DFT results

NbSeF₉ (space group R3)
functional: r2SCAN+rVV10
K0: 15 GPa

V₃O₄ (space group I4₁32)
functional: DFT-r2SCAN
K0: 162 GPa

NbNiAuAl (space group P4mm)
functional: DFT-r2SCAN
K0: 179 GPa

FeVF₆ (space group R-3)
functional: r2SCAN+U
K0: 30 GPa

Ti4Pd2SiGe3 (space group Amm2)
functional: DFT-r2SCAN
K0: 154 GPa

HfPd (space group Cmcm)
functional: DFT-r2SCAN
K0: 160 GPa

B2AsP (space group I-42d)
functional: DFT-r2SCAN
K0: 155 GPa

NaBi₂Sb₃O₁₁ (space group Pn-3)
functional: DFT-r2SCAN
K0: 125 GPa

Hf₂PdGa (space group Amm2)
functional: DFT-r2SCAN
K0: 145 GPa

GdMg₁₁FeSi₁₁O₃₆ (space group Pm)
functional: DFT-r2SCAN
K0: 209 GPa

Na₅InF₈ (space group I-4)
functional: PET-MAD-S 1.6 (machine-learned potential)
K0: 60 GPa

In2S3 (space group R-3c)
functional: DFT-r2SCAN
K0: 83 GPa
experiment: In2S3 (I41/amd): bulk modulus 57 GPa (powder, 300 K, synchrotron X-ray diffraction in a diamond anvil cell)

BiAlTeO₆ (space group Pna2₁)
functional: DFT-r2SCAN
K0: 158 GPa

YbPdF₄ (space group I4/mcm)
functional: DFT-r2SCAN
K0: 105 GPa

wurtzite-derived Zn₃WN₄
functional: DFT-r2SCAN
K0: 162 GPa

rock-salt InP (space group Fm-3m)
functional: MACE-MPA-0 (machine-learned potential)
K0: 81 GPa
experiment: bulk modulus 130 GPa (6-coordinate, high-pressure phase)